Computed values

crystal & symmetry & case & theory & remark & result & experiment \\
\hline
RbAl₂Br₈ & C2/m & - & r²SCAN+rVV10 & - & ratio of absorption cross-section to particle volume for a small sphere suspended in water at wavelengths of 400 to 700 nm 0.91 μm²/μm³; ratio of absorption cross-section to particle volume for a small sphere suspended in water at wavelengths of 700 to 1350 nm 17 μm²/μm³ & - \\
MgInVCl₆(112̄0) & P312 & 6.3 Å thick film & r²SCAN & doubtful: the reference from which the result counts may be unsound & specific surface energy 0.17 J/m2 & - \\
C₆H₁₈Cl₂O₆P₂Pd & Cc & - & r²SCAN+rVV10 & - & energy above the convex hull 162 meV/atom; cohesive energy per atom 4.02 eV per atom; calculated density 1.98 g cm⁻³ & - \\
TiMnIr₂ & P4/mmm & - & r²SCAN & - & ΔHf -0.78 eV per atom & - \\
BaScHS₂ & P4/mmm & - & r²SCAN & - & average volume of barium atoms by Bader partitioning 25.7 Å³; average volume of scandium atoms by Bader partitioning 10.4 Å³; average volume of hydrogen atoms by Bader partitioning 12.0 Å³; average volume of sulfur atoms by Bader partitioning 29.2 Å³ & - \\
Mg₁₅Fe & P6̄m2 & - & r²SCAN & - & 3d-projected local density of states at the Fermi level per eV per iron atom 1.71 & - \\
B2 FeCo & Pm-3m & - & r²SCAN & - & ΔHf -0.22 eV per atom & - \\
MoPt₂Cu & P4/mmm & molybdenum-site niobium (NbMo), site fraction 1/8 & PET-MAD-S 1.6 (machine-learned potential) & - & substitutional energy -0.93 eV & - \\
Rb₄La₃CeSe₈ & R3̄m & temperature: 600 K & r²SCAN+rVV10 & - & median mean free path Λ of thermal energy carriers 8.7 nm; median vg (heat carriers) 1.8 km/s; median phonon scattering time for heat-carrying modes 4.4 ps & - \\
LuPO₄ & P6₂22 & - & r²SCAN & - & volume per atom 13.7 Å3/atom & LuPO4 (I41/amd): volume = 11.44 Å³/atom (298 K, diffraction) \\
NpCm2O6 & P-3m1 & - & r²SCAN & - & ΔHf -3.38 eV per atom & - \\
NiCuIn₂ & P6̄m2 & - & PBEsol & - & frequency of the lowest Γ-point optical mode (negative values denote imaginary frequencies) 77.97 cm-1 & - \\
NaBS₂ & R3̄c & antisite sulfur on the boron sublattice (SB) & r²SCAN with HSE06 band edges & - & (0/-1) charge transition level above the VBM 1.58 eV; (0/-1) charge transition level below the CBM 1.91 eV & - \\
La₃Ni₂ & C2/m & - & r²SCAN & - & ρ × λ (worst axis) 31.6 ×10⁻¹⁶ Ω m²; current spin polarisation P -4 % & - \\
TaCu₂ & P6/mmm & - & r²SCAN & - & modulus of rigidity (G) 88.2 GPa; Young's modulus E 229 GPa; Poisson's ratio 0.30; calculated density 12.6 g cm⁻³; bulk modulus −V(∂P/∂V) 192 GPa; elastic anisotropy (universal index) 0.83 & - \\
Cd2Sn2AsP3 & C2 & - & DD-RSH-CAM with spin-orbit coupling & - & calculated band-gap energy 0.91 eV & - \\